Simulation summary

| crystal | symmetry | system | functional | remark | result | experimental value |
|---|---|---|---|---|---|---|
| 4H-Ge | P6₃/mmc | - | DFT-PBEsol | - | lowest q = 0 optical phonon frequency ν_opt (minus sign if imaginary) 46.62 1/cm | - |
| Ba2YAg5Se6 | C2/m | - | r²SCAN+rVV10 | - | elastic tensor component C46 2.3 GPa | - |
| GaPt₂Sc₆ | Immm | - | DFT (r2SCAN) | - | number of electrons in occupied 4p states per Ga atom 2.9; occupied Ga 4p band centre relative to E_F -2.02 eV | - |
| Sc2ZrIn3 | P4/mmm | - | DFT (r2SCAN) | - | shear modulus of elasticity 46.4 GPa; Young's modulus 117 GPa; negative ratio of transverse to axial strain 0.26; density 6.58 g/cm3; bulk modulus of elasticity 81.1 GPa; universal elastic anisotropy (A_U) 0.58 | - |
| Ga₂Sr₂S₅ | Pbca | - | r²SCAN shifted to the HSE06 gap | - | refractive index n_a at 589 nm 2.32; refractive index along the b axis at 589 nm 2.33; refractive index at 589 nm for light polarized along c 2.30 | - |
| ordered Al₀.₅Ga₀.₅ | P6̄m2 | - | DFT (r2SCAN) | - | D(E) averaged from about 0.2 eV below to about 0.2 eV above E_F 0.393 states/eV per atom; orientationally averaged unscreened plasma frequency 13.37 eV; in-plane Drude plasma frequency 12.80 eV; ω_p ∥ c 14.46 eV; bulk resistivity × MFP, directional mean 4.871 10⁻¹⁶ Ω m²; basal-plane ρλ 5.310 10⁻¹⁶ Ω m² | - |
| BeMgF₄ (010) surface | Cmcm | - | r²SCAN+rVV10 | - | surface energy 0.73 J/m² | - |
| ZrMg₃ | P6̄m2 | - | DFT (r2SCAN) | - | calculated band gap 0.00 eV | - |
| Tc₃Pt gate electrode on a-ZrO₂ | - | - | DFT (r2SCAN) | a learned potential made the glass; this method failed a lab check: effective work function on HfO₂ | effective metal work function 4.451 eV | - |
| Ba4CuAu3 | Pmm2 | - | DFT (r2SCAN) | - | shortest Cu–Au distance 2.79 Å; Au–Au nearest-neighbor distance 3.08 Å; shortest Ba–Cu distance 3.28 Å; shortest Ba–Au distance 3.33 Å | - |
| ZnCo₂HfY | Imm2 | - | DFT (r2SCAN) | - | size of the Zn NMR quadrupolar coupling C_Q 22.6 MHz; max. NQR freq. (Zn) 6.26 MHz | - |
| CrTaTi | Cmcm | - | DFT (r2SCAN) | - | total magnetic moment per atom 0.01 μB per atom | - |
| Sc7GaS5 | Cmcm | - | DFT (r2SCAN) | - | average atomic basin volume of scandium from Bader analysis 12.2 Å^3; average atomic basin volume of gallium from Bader analysis 34.3 Å^3; average atomic basin volume of sulfur from Bader analysis 24.6 Å^3 | - |
| BaGe₄O₉ | P321 | - | AMSET (on r²SCAN's bands) | - | electron drift mobility in the photodiode 33.4 cm² V⁻¹ s⁻¹; hole mobility in the photodiode 1.0 cm² V⁻¹ s⁻¹ | - |
| ScMgCd14 | P4/mmm | (101) surface, slab: large | DFT (r2SCAN) | - | adsorption energy E_ads of O at the r2SCAN level -1.30 eV | - |
| LiGe3SbTe5 | R3m | - | DFT (r2SCAN) | - | shear modulus of elasticity 14 GPa; Young's modulus 38 GPa | - |
| SrAu2SiSe4 | I222 | (010) surface, 7.7 Å film | hybrid DFT (HSE06) | - | surface energy 0.33 J/m² | - |
| MnZnCu₂Te₄ | I4̄2m | - | r²SCAN + spin-orbit coupling | - | m_L(Cu) with spins along the c direction 0.003 μB; m_L(Cu) with spins along the a direction 0.004 μB | - |
| LaPO₄ (001) surface | P2₁/c | top layer O, then 2 O, from the bulk band edges | DFT (r2SCAN) | - | valence band maximum below the vacuum level 7.69 eV | - |
| Sn3Ge5SeTe7 | P1 | neutral Sn vacancy (site 1 of 3), 32-atom cell, from the pure elements | MACE-MPA-0 (machine-learned potential) | - | formation energy E_f 0.39 eV | - |
| Zr5Se8 | C2/m | - | DFT (r2SCAN) | - | average surface energy γ_avg of the Wulff particle 0.422 J/m²; fractional area of the dominant set of symmetry-equivalent faces on the Wulff polyhedron 66 %; flatness of the minimum-surface-energy crystal shape 1.07; elongation of the equilibrium crystal shape 1.26; sphericity Ψ of the equilibrium particle shape 0.83; 5 nm particle formation energy -1.485 eV/atom | - |
| tetragonal zircon VBiO₄ | - | - | PBE0 | - | calculated smallest direct band-gap energy E_g,dir 4.58 eV | - |
| AuY₃S₆ | P1̄ | - | DFT (r2SCAN) | - | average atomic basin volume of yttrium from Bader analysis 14.6 Å^3; average atomic basin volume of gold from Bader analysis 21.4 Å^3; average atomic basin volume of sulfur from Bader analysis 27.6 Å^3 | - |
| phenacite-type Zn₂GeO₄ | - | - | r²SCAN+D3(BJ)-ATM | doubtful: it includes the strain energy of another functional's geometry | formation energy per atom -1.75 eV/atom | - |
| Heusler AlCo₂Nb | - | - | r²SCAN+rVV10 | - | D(E) averaged from about 0.4 eV below to about 0.4 eV above E_F 0.248 states/eV per atom; spin polarisation near the Fermi level 90.61 %; largest atomic spin magnetic moment 1.182 μB | ordered moment = 0.67 μB (for Co) |
| Mo₄InS₈ | F4̄3m | - | DFT (r2SCAN) | - | volume dependence of the magnetic moment, ∂ln m/∂ln V 0.49; bulk modulus of elasticity 91.8 GPa | - |
| tetragonal Ni₃Ta | - | (001) plane strained biaxially by -3.6% | BEEF-vdW | - | D(E) averaged from about 0.2 eV below to about 0.2 eV above E_F 0.387 states/eV per atom; average v_F 4.344 10⁵ m/s; E(ε) − E(0) 38.63 meV per atom; half-trace of the in-plane stress tensor (compression negative) -14.46 GPa | - |
| TaInCoS₃ | P2₁/m | - | r²SCAN + spin-orbit coupling | - | magnetization due to electron spin 0.12 T | - |
| KTeOF3 | P42/n | - | DFT (r2SCAN) | - | maximum polar-mode LO frequency ω_LO 708 1/cm | - |
| Ba3AlO5 | I4/mcm | - | DFT (r2SCAN) | has imaginary modes; without LO-TO splitting | ω_max(Γ) 737 1/cm | - |
| GaTaHfC | P3̄m1 | - | AM05 | - | volume per atom 14.8 Å3/atom | - |
| CoW₃B₃ (001) surface | Cmcm | top layer half a plane of Co, then WB | DFT (r2SCAN) | - | surface energy 3.88 J/m² | - |